DFT results

1. Zn₃Se₂S (space group #9): DFT (r2SCAN) largest linear electro-optic coefficient 2.56 pm/V, (n³r)_max 38.4 pm/V, max. EO figure of merit n³r/ε_r (ε_r parallel to the field) 4.18 pm/V
2. NiCdRbCsF₆ (space group #216), spin polarization neglected: DFT (r2SCAN) a-axis length 8.533 Å, volumetric mass density 5.383 g/cm3, avg. NN distance r_NN 2.239 Å
3. Nb₃S (space group #121): DFT (r2SCAN) unscreened free-carrier plasma energy ħω_p 2.20 eV, minimum unscreened plasma energy over polarizations 1.86 eV, lowest plasmon energy ħω_pl 22.10 eV, plasmonic quality factor −ε_1/ε_2 at 633 nm 0.03, α_s (opaque sample) 37 %, visible light transmittance of a 10 nm film 14 %
4. AlFeNaH₆ (space group #216): DFT (r2SCAN) bulk modulus 76 GPa
5. La2Pt2Au (space group P4/mbm): DFT (r2SCAN) elastic stiffness C11 93.4 GPa, elastic stiffness C12 93.4 GPa, elastic stiffness C13 74.2 GPa, elastic stiffness C33 137 GPa, elastic stiffness C44 27.9 GPa, elastic stiffness C66 29.1 GPa
6. Ca₂SrN₂ (space group #164), (11-20) slab, 7.9-Å-thick slab: hybrid DFT (HSE06) surface electron affinity (EA) 1.78 eV
7. Ga₄Mg₂Ca (space group #15): DFT (r2SCAN) bulk modulus 53 GPa
8. CdHoCsTe₃ (space group #63): r²SCAN and r²SCAN+rVV10 ε_∞ 6.08, ionic dielectric constant 5.65, optical index n 2.47, optical birefringence 0.414, reflectance in the transparent region below the gap 0.179, electronic polarisability 33.0 Å³ per formula unit
9. MnNi4Au (space group F-43m): DFT (r2SCAN) PDOS(E_F) of manganese 3d orbitals per eV per atom of Mn 0.43, PDOS(E_F) of nickel 3d orbitals per eV per atom of Ni 1.00, PDOS(E_F) of gold 5d orbitals per eV per atom of Au 0.11
10. C4H7I2NS2 (space group Cc), at 2.5 GPa: rVV10 atomic volume 13.1 Å³ per atom [experimental value: C4H7I2NS2 (Cc) at ambient pressure: volume = 15.58 Å³/atom (293 K, diffraction)]
11. Ta3Te2 (space group I4/mmm): r²SCAN+rVV10 elastic stiffness C11 210 GPa, elastic stiffness C12 88.0 GPa, elastic stiffness C13 22.2 GPa, elastic stiffness C33 65.9 GPa, elastic stiffness C44 10.4 GPa, elastic stiffness C66 85.8 GPa
12. HgCd₂Mg₃Te₆ (space group #156): PET-MAD-S 1.6 (machine-learned potential) atomic volume 34.6 Å³ per atom
13. ZrGeTeSe3 (space group Cmc21): r²SCAN+rVV10 and r²SCAN (remark: signs depend on the cell's orientation) piezoelectric stress coefficient e15 0.03 C/m2, piezoelectric stress coefficient e24 0.13 C/m2, piezoelectric stress coefficient e31 -0.25 C/m2, piezoelectric stress coefficient e32 0.15 C/m2, piezoelectric stress coefficient e33 0.08 C/m2
14. ScLaSrSiO₆ (space group #146): DFT (r2SCAN) atomic volume 11.5 Å³ per atom
15. SnGaIn₂Ca (space group #63): DFT (r2SCAN) average atomic basin volume of calcium from Bader analysis 14.5 Å³, average atomic basin volume of indium from Bader analysis 27.0 Å³, average atomic basin volume of gallium from Bader analysis 24.3 Å³, average atomic basin volume of tin from Bader analysis 31.1 Å³
16. LiZn(CO₃)(OH) (space group #31): DFT (r2SCAN) longitudinal e_max 0.51 C/m2, maximum longitudinal piezoelectric coefficient d_33* 6.4 pC/N, largest shear piezoelectric modulus d 10.4 pC/N, unsigned hydrostatic piezo coefficient d_h 2.6 pC/N, highest longitudinal piezoelectric coefficient g 103 mV m/N, square of the maximum thickness-mode electromechanical coupling factor 4.0 %
17. stannite-type SnCdCu₂S₄, under uniaxial strain of +1.2% in the [100] direction: DFT (r2SCAN) c lattice constant 10.83 Å, volumetric mass density 4.754 g/cm3, avg. NN distance r_NN 2.358 Å, shortest Cd–X distance (X in the first shell) 2.547 Å, longest Cd–X distance (X = first-shell neighbor) 2.547 Å, mean lateral strain ε_lat -0.483 % [experimental value: unstrained SnCdCu2S4 (stannite, I-42m): a = 5.586, c = 10.834 Å (300 K); unstrained SnCdCu2S4 (tetragonal, I-42m): density = 4.75 g/cm³]
18. ZnBeTe₂ (space group #115): DFT (r2SCAN) maximum zone-centre vibrational frequency of the computational cell 462.4 cm^-1, mixing enthalpy with respect to F-43m ZnTe and F-43m BeTe 19.59 meV per atom
19. Co2Ga2Sn (space group P-3m1), (0001) surface, ending in Ga over Co: DFT (r2SCAN) work function Φ 4.81 eV
20. Bi₂SF₄ (space group #136): hybrid DFT (HSE06) ε_∞ 6.92, optical index n 2.63, optical birefringence 0.244, reflectance in the transparent region below the gap 0.202, electronic polarisability 16.5 Å³ per formula unit
21. SnMnSe₄ (space group #12), 2D form, 1L: optB86b-vdW density of states N(E) averaged over approximately E_F ± 0.2 eV 0.251 states/eV per atom, DOS spin polarization near E_F 1.00 %, largest on-site spin moment 2.991 μB
22. Au₄Sr₂Ba₅ (space group #12): DFT (r2SCAN) E_f -0.59 eV per atom
23. Rh₃Ir₃Hf₄ (space group #67), 2:2 superlattice: TM density of states N(E) averaged over approximately E_F ± 0.4 eV 0.677 states/eV per atom
24. Ga₂CaAs₂O₇ (space group #155): DFT (r2SCAN) (remark: signs depend on the cell's orientation) ionic contribution to the Pockels coefficient r11 -0.95 pm/V, ionic contribution to the Pockels coefficient r41 0.00 pm/V
25. C₁₁H₁₆O₂ (space group #4): r²SCAN+rVV10 C 2p orbital occupancy per atom 2.9, normalized first moment of the occupied C 2p projected density of states about the VBM -4.02 eV, H 1s orbital occupancy per atom 0.7, normalized first moment of the occupied H 1s projected density of states about the VBM -4.76 eV, O 2p orbital occupancy per atom 4.8, normalized first moment of the occupied O 2p projected density of states about the VBM -3.38 eV
26. UBaRbI₆ (space group #163): r²SCAN+U electric field gradient (EFG) V_zz at rubidium nuclei 0.37 ×10²¹ V/m², Rb quadrupolar asymmetry parameter η_Q 0.00, abs(C_Q) for Rb 1.21 MHz, highest ν_NQR(Rb) 0.603 MHz, electric field gradient (EFG) V_zz at barium nuclei 2.39 ×10²¹ V/m², Ba quadrupolar asymmetry parameter η_Q 0.00
27. Ba₇As₄O (space group #12): r²SCAN+rVV10 bulk modulus 30 GPa
28. PrPt (space group Pnma): DFT (PBE) E_f -1.09 eV per atom [experimental value: PrPt (Cmcm): formation enthalpy = -206.9 kJ/mol, or -1.072 eV/atom (298 K, high temperature calorimetry)]
29. Si–N glass (42.9 at.% Si and 57.1 at.% N), Zn_Si, site-averaged, E_F at VBM, referenced to hcp Zn and elemental Si: DFT (r2SCAN) (remark: the same calculation in HSE06 failed its lab check in oxides; a learned potential made the glass) defect formation energy (q = 0) 4.98 eV, defect formation energy (q = -1) 5.07 eV, defect formation energy (q = -2) 5.72 eV
30. C₁₈H₂₂CuN₄O₈ (space group #2): hybrid DFT (HSE06) magnitude of the largest Cu magnetic moment within atomic spheres 0.73 μB
31. InNaRb₂F₆ (space group #87): DFT (PBEsol) bulk modulus 40 GPa
32. In₂BNAs₂ (space group #8): DFT (r2SCAN) density of states N(E) averaged over approximately E_F ± 0.2 eV 0.057 states/eV per atom